Calculated properties

Within GW (G₀W₀@HSE06), MgV$_2$O$_6$ (magnesium metavanadate) in C2/m (-1.2% uniaxial strain along [100]) (remark: doubtful: a label or description may not fit the structure that was computed) is found to have a computed smallest direct gap of 5.408 eV.
CrSiF$_6$ in P$\bar{1}$ (at 600 K) was studied in r²SCAN+U, where its median speed (heat carriers along the best direction) equals 2.4 km/s and its median lifetime (heat carriers along the best direction) equals 1.2 ps.
RbSiH$_5$ in Ima2 was studied in r²SCAN with spin–orbit coupling, where its valence spin splitting equals 0.00 meV and its conduction spin splitting equals 0.00 meV.
SnPtO$_4$ in Fdd2 was studied in PET-OMAD-S (machine-learned potential), where its transverse speed of sound in a polycrystal equals 3.030 km/s and its elastic Debye temperature equals 448.8 K.
Within DFT-r2SCAN, Ce$_3$AlCrS$_7$ in P6$_3$ is found to have a field gradient Vzz (Al) of -0.37 ×10²¹ V/m², a field gradient's asymmetry (Al) of 0.00, a quadrupole coupling size (Al) of 1.33 MHz, a highest NQR line (Al) of 0.398 MHz, a field gradient Vzz (Cr) of 0.58 ×10²¹ V/m² and a field gradient's asymmetry (Cr) of 0.00.
Within MS-PBEl, CsCo$_2$Se$_2$ in I4/mmm (remark: doubtful: it relaxed to a cell whose proportions differ from the given one's by over 8%) is found to have a density of states within about 0.2 eV of the Fermi level of 0.385 states/eV per atom, a spin polarisation near the Fermi level of -11.18 % and a largest spin moment on one atom of 2.188 μB. Measurements on it find an ordered moment of 0.52 μB (single crystal, for Co, SQUID-VSM magnetisation).
Within DFT-r2SCAN, Co$_4$Ni in I4/m is found to have a permittivity at 633 nm (ε1) of -10 and a permittivity at 633 nm (ε2) of 20.
Within DFT-PBEsol, Nb$_2$TiMo$_2$ in I4/mmm is found to have a lowest optical phonon at the zone centre (negative if imaginary) of 94.91 cm⁻¹, a resistivity from phonons at 300 K (in the basal plane) of 22.06 μΩ cm, a resistivity from phonons at 300 K (along c) of 42.58 μΩ cm, an electron-phonon coupling constant λ of 1.037 and an electrons' mean free path at 300 K of 2.828 nm.
Within r²SCAN+rVV10, C9H15CoNO7P2 in Cc is found to have a mean Bader basin volume (N) of 8.5 Å³, a mean Bader basin volume (H) of 5.1 Å³, a mean Bader basin volume (Co) of 9.4 Å³, a mean Bader basin volume (C) of 10.7 Å³, a mean Bader basin volume (P) of 3.5 Å³ and a mean Bader basin volume (O) of 16.2 Å³.
the tungsten disulfide monolayer/yttrium (10$\bar{1}$0) interface was studied in r²SCAN+rVV10, where its unrelaxed work of separation equals 1.87 J/m², its spacing equals 2.00 Å, its work function of the contact equals 3.49 eV and its change of vacuum level on adding the sheet equals 1.01 eV.
Within DFT-r2SCAN, Y$_4$GaSe$_3$ in Pm$\bar{3}$m is found to have an interband ε2 (3 eV) of 5.6 and an interband ε2 (5 eV) of 7.2.
amorphous Sb25As5Te45Se25 was studied in r²SCAN+rVV10 (remark: a learned potential made the glass), where its density equals 5.52 g/cm³.